PET-OMat-S (machine-learned potential) predicts that V3NiS6 [R-3] has an atomic volume of 15.5 A^3/atom.

DFT (PBEsol) predicts that Au2In3Ag [R3m] has an atomic volume of 22.3 A^3/atom.

r2SCAN meta-GGA gives Na3(NH)(NH2) [Pm] an atomic volume of 12.4 A^3/atom.

vdW-DF-cx gives La2SnTe7 [Cmmm] an atomic volume of 31.7 A^3/atom.

r2SCAN meta-GGA predicts that Sr2Pt4Ga3As [P-4m2] has an atomic volume of 19.8 A^3/atom.

Stillinger-Weber (force field) predicts that Zn3STe2 [P63mc] has an atomic volume of 25.5 A^3/atom.

r2SCAN meta-GGA predicts that Nb3Fe8Zn [R3m] has an atomic volume of 13.4 A^3/atom.

HSE06 hybrid DFT gives Ca4S3Se [P4/mmm] (at 1.5 gigapascals) an atomic volume of 23.3 A^3/atom.

DFT-LDA predicts that A15 Nb3Sn has an atomic volume of 17.9 A^3/atom. Experimentally, it has a volume of 18.42 Å³/atom (diffraction).

r2SCAN+rVV10 predicts that C4H6FO6Tb [C2/m] has an atomic volume of 9.4 A^3/atom. Experimentally, C4H6FO6Tb (C2/m) has a volume of 10.01 Å³/atom (293 K, diffraction).

r2SCAN+U predicts that Na2V3F8 [C2/m] has an atomic volume of 13.5 A^3/atom.

MACE-MPA-0 (machine-learned potential) predicts that SrCd2PtPb [I4mm] has an atomic volume of 26.7 A^3/atom.

r2SCAN meta-GGA predicts that Sc4N [I-43m] has an atomic volume of 19.9 A^3/atom.

r2SCAN+rVV10 predicts that CsBeUS4 [P2_1/m] has an atomic volume of 24.2 A^3/atom.

r2SCAN meta-GGA predicts that Ba6InGa [I4/mmm] has an atomic volume of 51.5 A^3/atom.

r2SCAN meta-GGA predicts that Mn2Au5 [C2/m] (in the ferromagnetic phase) has an atomic volume of 16.9 A^3/atom. Experiment gives Mn2Au5 (C2/m) a volume of 16.67 Å³/atom (diffraction).

r2SCAN+U predicts that NaMgCrF6 [P-31c] has an atomic volume of 12.4 A^3/atom.

r2SCAN meta-GGA gives La2PtCu3Ga4 [P-4m2] an atomic volume of 18.6 A^3/atom.

r2SCAN meta-GGA gives SrCaHgSn [P4/nmm] an atomic volume of 30.1 A^3/atom.

HISS gives A15 Nb3Al [Pm-3n] (at 4.5 GPa) an atomic volume of 16.8 A^3/atom.

BEEF-vdW predicts that GaBrI2 [Cm] has an atomic volume of 44.4 A^3/atom.

r2SCAN meta-GGA predicts that Y3PtSn3 [C2/m] has an atomic volume of 25.2 A^3/atom.

DFT (PBEsol) predicts that Sn2OF2 [P42/nmc] has an atomic volume of 16.8 A^3/atom. Experiment gives Sn2OF2 (C2/m) a volume of 18.87 Å³/atom (diffraction).

vdW-DF2 predicts that CuZnBi [Cmcm] has an atomic volume of 23.7 A^3/atom.